Computed values

Ba$_{4}$O$_{8}$SbY (Cmmm) by DFT (r2SCAN) => mean atomic volume 17.1 A^3/atom
lithium metaborate (LiBO$_{2}$) (Cc) by DFT (r2SCAN) => mean atomic volume 9.5 A^3/atom; vs experimental value: LiBO2 (P21/c): volume = 9.26 Å³/atom (diffraction)